Computed values

Crystal & Symmetry & Case & lab value & Theory & Remark & Result \\
\hline
Ti3N2 & R-3c & - & - & DFT (r2SCAN) & - & avg. Im ε$_{inter}$ for λ from 800 to 2500 nm 34 \\
SrAlSi & P-6m2, #187 & - & - & DFT (r2SCAN) & - & ω$_{p}$ (E ∥ a) 4.3 eV; ħω_p,c 3.2 eV \\
Ta$_{3}$Au$_{2}$ & I4/mmm, #139 & (001) surface, 22.8-Å-thick slab & - & WC & doubtful: it includes the strain energy of another functional's geometry & surface energy γ 2.0 J/m2 \\
tetragonal diplatinum silicide & - & - & - & DFT (r2SCAN) & - & shear strain γ at the maximum of the stress–strain curve 25 %; τ$_{ideal}$ on (001) along [100] 9.84 GPa \\
C$_{6}$H$_{8}$O$_{5}$ & P2/c, #13 & - & - & r2SCAN+rVV10 shifted to the HSE06 gap & - & direct absorption onset at α = 1 μm⁻¹ 4.16 eV; calculated energy difference ΔE (absorption onset minus band gap) 0.26 eV; direct absorption onset at α = 10 μm⁻¹ 4.48 eV; direct absorption coefficient at 589 nm 0.00 per μm; theoretical maximum power conversion efficiency of a 0.5 μm thick solar cell from direct absorption 0.0 % \\
PrCu3Fe4O12 & Im-3 & - & - & r2SCAN+U shifted to the HSE06 gap & - & direct absorption coefficient at 589 nm 0.00 per μm; theoretical maximum power conversion efficiency of a 0.5 μm thick solar cell from direct absorption 20.0 % \\
Zr$_{6}$MoZn$_{5}$ & Cmmm, #65 & - & - & DFT (r2SCAN) & metallic, and in good metals electrons carry most of the heat & Pugh ratio (K/G) 2.63; longitudinal sound velocity 4.96 km s⁻¹; shear-wave speed c$_{s}$ 2.49 km s⁻¹; average sound velocity 2.79 km s⁻¹; T$_{D}$ 315 K; minimum lattice thermal conductivity 0.79 W/mK \\
indium phosphate & Pnma, #62 & - & InPO4 (Cmcm): bulk modulus = 97 GPa (powder, synchrotron XRD in a diamond anvil cell) & DFT (r2SCAN) & - & K$_{0}$ 104 GPa \\